First-principles data

- Cu3Os4O12 (P2/m): r2SCAN+U energy of formation -1.0 eV per atom
- InPd2Zr3 (110) (P4/mmm), 8.9 Å thick: hybrid DFT (HSE06) computed band gap 0.0 eV
- zinc-blende AlAs (F-43m), C_As-O_As pair: hybrid DFT (HSE06) binding energy (positive if they attract) (C_As(-1) + O_As(+1) → C_As–O_As(0)) 0.72 eV, binding energy (positive if they attract) (C_As(-1) + O_As(-1) → C_As–O_As(-2)) -0.08 eV
- ordered In0.5Ga1.5Sn (Cmcm): DFT (r2SCAN) plasma frequency 8.03 eV, rms Fermi velocity 12.1 ×10⁵ m/s, resistivity times mean free path 9.62 ×10⁻¹⁶ Ω m², lowest plasma frequency 6.68 eV, highest plasma frequency 10.13 eV, resistivity times mean free path along best axis 6.43 ×10⁻¹⁶ Ω m²
- AlNiAu2 (P4mm): DFT (r2SCAN) colour CIELAB (L*) 81, colour CIELAB (a*) 3, colour CIELAB (b*) 9, colour CIELAB (C*) 9
- C15 Cr2Nb (Fd-3m), (001)-plane biaxial strain: +1.5%, cell clamped out of plane: MACE-MPA-0 (machine-learned potential) energy relative to the unstrained cell 8.881 meV/atom, mean in-plane stress, positive in tension 6.618 GPa
- NbFr2I2Br4 (I4/mmm): r2SCAN+rVV10 volume 38 Å³ per atom
- ZnCdMg2S4 (I-42m): hybrid DFT (HSE06) mean electron mass 0.23 electron masses
- MnSr3O5 (I4/mcm): hybrid DFT (HSE06) computed least direct gap 2.88 eV
- Ga5Ru6Cr (Cmmm): DFT (r2SCAN) energy of formation -0.3 eV per atom
- V2Co2BaO8 (I41/acd), 600 K: r2SCAN+U lattice thermal conductivity within one 100 nm grain (a) 1.3 W/(m K), lattice thermal conductivity within one 100 nm grain (b) 1.3 W/(m K), lattice thermal conductivity within one 100 nm grain (c) 1.9 W/(m K)
- FeTi4S8 (C2/m): DFT (r2SCAN) magnon bandwidth 78 meV
- InZnPSe (R3m): DFT (r2SCAN) energy of formation -0.6 eV per atom
- Rb4B9S9 (P-1): DFT (r2SCAN) bulk over shear modulus 2.32, longitudinal sound speed 3.13 km/s, transverse sound speed 1.64 km/s, mean sound speed 1.83 km/s, Debye temperature 193 K, minimum lattice thermal conductivity 0.45 W/(m K)
- Ga2Cu2Te3S (C2), V_S: hybrid DFT (HSE06) transition level above valence band (0/-1) 0.78 eV, transition level below conduction band (0/-1) 0.70 eV, transition level above valence band (-1/-2) 1.03 eV, transition level below conduction band (-1/-2) 0.45 eV
- SnAu2Mg (Cmcm): DFT (r2SCAN) (remark: metallic, and in good metals electrons carry most of the heat) bulk over shear modulus 4.78, longitudinal sound speed 3.13 km/s, transverse sound speed 1.27 km/s, mean sound speed 1.43 km/s, Debye temperature 158 K, minimum lattice thermal conductivity 0.43 W/(m K)
- LaPdGa (P-62m): DFT (r2SCAN) wavelength (dip in reflectance) 410 nm, reflectance (dip in reflectance) 41 %
- TiPb3O5 (P4/nmm): hybrid DFT (HSE06) computed band gap 2.6 eV
- plumboselite (Pb3O2(SeO3)) (Cmc21): r2SCAN+rVV10 electrons per atom (filled shells, Pb 6s) 1.7, band centre from the valence band top (filled shells, Pb 6s) -5.85 eV, electrons per atom (filled shells, Pb 6p) 1.1, band centre from the valence band top (filled shells, Pb 6p) -2.77 eV, electrons per atom (filled shells, Se 4p) 2.1, band centre from the valence band top (filled shells, Se 4p) -5.25 eV
- Hf2N2Se (P63/mmc), V_Se: r2SCAN with HSE06 band edges (remark: further charges may be stable) zero phonon line (hole capture at charge +1) 1.08 eV, relaxation energy (hole capture at charge +1) 0.36 eV, mean phonon energy (hole capture at charge +1) 49 meV, lower bound on the Huang Rhys factor (hole capture at charge +1) 7.4, classical barrier to nonradiative capture (hole capture at charge +1) 0.35 eV, emission peak if radiative (hole capture at charge +1) 0.72 eV
- PdRuMo2 (I4/mmm): DFT (r2SCAN) permittivity at 633 nm (ε1) -1.9, permittivity at 633 nm (ε2) 45
- RhScCa3O6 (R-3c): DFT (r2SCAN) quadrupole coupling size (Sc) 28.1 MHz, highest NQR line (Sc) 6.02 MHz, field gradient Vzz (Rh) 3.28 ×10²¹ V/m², field gradient's asymmetry (Rh) 0.00, field gradient Vzz (O) 7.08 ×10²¹ V/m², field gradient's asymmetry (O) 0.18
- Al5W (P6322), Sn_Al (site 1 of 3), 1/30 substitution: DFT (r2SCAN) density of states within about 0.4 eV of the Fermi level 0.204 states/eV per atom
- RuBi2Ba3O9 (P-3c1): DFT (r2SCAN) field gradient Vzz (Bi) -2.90 ×10²¹ V/m², field gradient's asymmetry (Bi) 0.05, quadrupole coupling size (Bi) 29.6 MHz, highest NQR line (Bi) 4.94 MHz, field gradient Vzz (Ru) 1.07 ×10²¹ V/m², field gradient's asymmetry (Ru) 0.02
- Sr2CuGaO3S (P4/nmm), at 300 K: DFT (r2SCAN) cubic forces at classical thermal displacements percent of harmonic 18, four phonon percent of heat carrying phonons scattering 16, tunnelling percent of conductivity 13
- BaGe2Sn3 (P6/mmm): DFT-PBEsol energy of formation -0.2 eV per atom
- Ti7In4 (R-3m), -0.5% uniaxial strain along [0001]: DFT-PBEsol (remark: doubtful) largest spin moment on one atom 0.000 μB
- normal spinel Al2MgO4: DFT (r2SCAN) bulk modulus 201 GPa [experiment: bulk modulus 194 GPa (cubic spinel, single crystal, high-pressure single-crystal XRD)]
- Fe2Cs9O8 (C2/c): r2SCAN+U site moments (Fe) 3.50 μB
- WTaAgO6 (R3): r2SCAN+rVV10 shear modulus 31 GPa, Young's modulus 86 GPa
- Cr5Rh (Cmmm): DFT (r2SCAN) magnetisation 0.46 T, spin polarisation at Fermi level 83 %
- NaTbO2 (I41/amd), +1% biaxial strain in the (001) plane, other dimensions held: DFT (r2SCAN) lowest optical phonon at the zone centre (negative if imaginary) 81.90 cm⁻¹